DFT results

Crystal  Symmetry  System  Functional  Remark  Result  lab value
LaBiOS2  P4/nmm  -  HSE06 hybrid DFT  -  calculated band gap E_g 1.21 eV  band gap 1.1 eV (layered BiS2-type, ceramic, 300 K, ultraviolet photoemission)
full-Heusler NbFe2Al  -  -  DFT (PBEsol)  -  density 7.691 g/cm^3; average nearest-neighbor distance 2.532 angstrom; unit cell dimension a 5.848 angstrom; ⟨d⟩ from the Fe site to its 8 NNs 2.532 angstrom  -
Li2InGaS4  P2_1  -  r2SCAN meta-GGA  -  density 3.16 g/cm^3; energy above the convex hull of competing phases 3 meV per atom; cohesive energy E_c 3.69 eV atom⁻¹  -
NaAg2  Fd-3m  +0.5% equibiaxial strain in (001)  DFT (PBE)  -  calculated band gap E_g 0.00 eV  unstrained NaAg2 (Fd-3m): band gap 0 eV (a metal, no gap)
Sr2RhH6  Fm-3m  -  phonons alone in PBEsol, at 300 K  -  electron mean free path at 300 K 23.2 nm  -
Ga3BAs4  P-43m  -  DFT (PBEsol)  -  highest Gamma-point phonon wavenumber of the calculated cell 524.5 cm^-1; mixing energy relative to GaAs and BAs in the F-43m structure 112.6 meV per atom  -
dolomite-type barium titanium borate  -  -  r2SCAN meta-GGA  -  density 4.18 g/cm^3; energy above the convex hull of competing phases -9 meV per atom; cohesive energy E_c 6.67 eV atom⁻¹  -
GdIrP  I4_1md  -  r2SCAN meta-GGA  -  calculated band gap E_g 0.00 eV  -
MgZnGeTe3  R3m  -  r2SCAN+rVV10  -  mean atomic volume 29.8 Å³/atom  -
ZrBr2Cl  C2/m  -  optB86b-vdW  -  mean atomic volume 28.4 Å³/atom  -
elpasolite cesium sodium yttrium fluoride  -  -  DFT (PBEsol)  -  mean atomic volume 18.2 Å³/atom  -
BaPt3Ge  P4mm  -  r2SCAN meta-GGA  -  density 12.97 g/cm^3; energy above the convex hull of competing phases -14 meV per atom; cohesive energy E_c 5.36 eV atom⁻¹; D(E_F) 0.20 per eV per atom  -
Ra2LuNbO6  R-3m  -  r2SCAN meta-GGA  -  magnetization M 0.00 μ_B/atom  -
GeSO4  Pnma  -  r2SCAN+rVV10  -  density 3.56 g/cm^3; cohesive energy E_c 4.48 eV atom⁻¹  -
(110)-oriented CoCuAl surface  F-43m  5.9 Å slab  DFT (PBEsol)  doubtful  calculated band gap E_g 0.00 eV  -
CaCuSi  P63/mmc  -  DFT-LDA  -  mean atomic volume 18.9 Å³/atom  -
kappa-phase Hf9W4Fe  -  -  DFT (PBE)  -  mean atomic volume 19.8 Å³/atom  -
C49 zirconium disilicide  -  -  r2SCAN+rVV10  -  ΔH_f -0.68 eV atom⁻¹  formation enthalpy -159 kJ/mol (298 K)
Ba2Ag2O3  C2/m  N-for-O substitution  the study of a defect (r2SCAN, against HSE06's band edges)  -  defect formation energy (DFE) with E_F at the center of the band gap, under defect-favoring growth conditions 3.89 eV; classical capture barrier 1.31 eV  -
ZrTaCN  P4/mmm  -  DFT-LDA  -  bulk modulus K 318 GPa  -
Mg7HgTa4O18  P3  -  HSE06 hybrid DFT  -  calculated minimum direct band gap 4.86 eV  -
AgBaSeF  P4/nmm  -  r2SCAN+rVV10  -  density 6.48 g/cm^3; energy above the convex hull of competing phases -64 meV per atom; cohesive energy E_c 4.55 eV atom⁻¹  -
A15 trichromium silicide  -  -  r2SCAN meta-GGA  -  mean atomic volume 11.2 Å³/atom  volume 11.81 Å³/atom (diffraction)
NaBi2H2I  P-3m1  -  DFT-LDA  -  ΔH_f -0.07 eV atom⁻¹  -
CaSeO4  I41/a  -  DFT (PBE)  -  low-frequency dielectric constant 11.4  -
LiCuZrS3  Cmcm  -  r2SCAN meta-GGA  -  magnetization M 0.00 μ_B/atom  -
β-hafnium nitride iodide  -  -  r2SCAN+D4  -  closest approach in energy of the top valence band to the next lower band around the VBM 0.00 eV; effective hole mass m_h* along the direction of smallest mass 0.51 m0; hole effective mass in the heaviest direction 4.16 m0; splitting between the top two valence bands at the VBM 0.00 eV; mean conduction-band effective mass parallel to the layers 0.64 m0  -
NbN (niobium mononitride)  I4_1md  (110) face, 5.1 Å slab  DFT (PBE)  -  surface EA 2.49 eV  -
Sc2GaAlN4  R3m  -  DFT-LDA  -  calculated min. direct gap 1.348 eV  -
RaAu  Cmcm  -  DFT (PBEsol)  -  logarithmic average phonon frequency ω_log 6.0 meV; λ⟨ω²⟩ 14 meV²  -
2H-copper indium oxide  -  -  DFT-LDA  -  calculated band gap E_g 0.56 eV  -
ScPtAl  Pnma  -  r2SCAN meta-GGA  -  magnetization M 0.00 μ_B/atom  -